Computed values

B4BiCr3O12 (R32) by r²SCAN+U => K0 189 GPa
SnV3 (Pm-3n) by r²SCAN => K0 117 GPa
CHf6Li2N6O (Fm-3m) by r²SCAN => K0 244 GPa
sodalite-type OZn by r²SCAN => K0 120 GPa [experimental value: OZn (wurtzite (B4), P63mc): bulk modulus = 136 GPa (powder, 300 K, high-pressure XRD)]